First-principles data

r2SCAN run on CuFe2La6 (Immm, #71) finished: magnetization = 0.012 T, electron spin polarisation at εF = 6 %
r2SCAN run on Sr2Ir2O7 (Imma) finished: magnetization = 0.086 T, electron spin polarisation at εF = -57 %
r²SCAN+U+rVV10 run on Mn2PbRbI8 (P-3, #147) finished: magnetization = 0.21 T, electron spin polarisation at εF = 100 %
r2SCAN run on VMn6Ga3 (P21/m) finished: magnetization = 0.92 T, electron spin polarisation at εF = -33 %
r²SCAN+U run on Rb3CeB2O6 (P-3m1, #164) finished: magnetization = 0.057 T
r²SCAN+rVV10 run on RuBr2Cl (Amm2, #38) finished: magnetization = 0.042 T, electron spin polarisation at εF = -60 %
r²SCAN+U run on WTl2KF6 (P21/c, #14) finished: magnetization = 0.19 T
r2SCAN run on TlIr2F11 (Ibam) finished: magnetization = 0.19 T
r²SCAN+U run on Ni3PoO6 (R3) finished: magnetization = 0.21 T
r2SCAN run on CsTcS2O8 (P-3, #147) finished: magnetization = 0.13 T
r2SCAN run on Al3Fe2Ti3 (P-62m, #189) finished: magnetization = 0.17 T, electron spin polarisation at εF = -13 %
r²SCAN+rVV10 run on NpIn2NaCl6 (C2/m, #12) finished: magnetization = 0.16 T
r2SCAN run on Zn3IrSc6 (P21/m, #11) finished: magnetization = 0.038 T, electron spin polarisation at εF = 33 %
r2SCAN run on Pd12VHf3 (P4/mmm, #123) finished: magnetization = 0.087 T, electron spin polarisation at εF = 56 %
r2SCAN run on Al3ZrSc5 (P63/mcm, #193) finished: magnetization = 0.061 T, electron spin polarisation at εF = 42 %
r²SCAN+rVV10 run on AgBa4AsI2 (P2/m, #10) finished: magnetization = 0.031 T, electron spin polarisation at εF = -3 %
r²SCAN0 run on MoAl20Y11O48 (F222, #22) (remark: the magnetic order is undecided) finished: magnetization = 0.01 T
r²SCAN+U run on Co5Ba5O14 (C2, #5) finished: magnetization = 0.32 T
r²SCAN+U run on Co3O2F4 (P-1, #2) finished: magnetization = 0.35 T
r2SCAN run on strontium chromium rhenium oxide (Sr2CrReO6) (Fm-3m, #225) finished: magnetization = 0.098 T, electron spin polarisation at εF = -100 % [experimental value: Sr2CrReO6 (Fm-3m): saturation moment per atom = 0.129 μB (film, magnetometry)]
r2SCAN run on V4Cr (R-3m) finished: magnetization = 0.26 T, electron spin polarisation at εF = -8 %
r²SCAN+U run on PuMnPbO5 (C2/c, #15) finished: magnetization = 0.64 T
r²SCAN+U+rVV10 run on C14H30CoN2O16 (P-1, #2) finished: magnetization = 0.069 T
r²SCAN+rVV10 run on Pu3CrK4S8 (R-3m, #166) finished: magnetization = 0.52 T
r²SCAN+rVV10 run on C10H11Br3N4NiO (P-1, #2) finished: magnetization = 0.065 T
r2SCAN run on PtCuLa4Ra2O10 (Cmmm, #65) finished: magnetization = 0.041 T
r2SCAN run on InNi12Mn3 (P4/mmm, #123) finished: magnetization = 1.11 T, electron spin polarisation at εF = -35 %
r2SCAN run on Ca8B3N8 (C2/m) finished: magnetization = 0.038 T, electron spin polarisation at εF = 61 %
r2SCAN run on InPt2IrBa8 (P2/m, #10) finished: magnetization = 0.008 T, electron spin polarisation at εF = -11 %
r2SCAN run on FePtCu (Imm2) finished: magnetization = 1.04 T, electron spin polarisation at εF = -44 %
r²SCAN+rVV10 run on PaSc2Na2Se6 (C2/m, #12) finished: magnetization = 0.041 T
r2SCAN run on Pt2CoV (P4/mmm, #123) finished: magnetization = 0.025 T, electron spin polarisation at εF = 79 %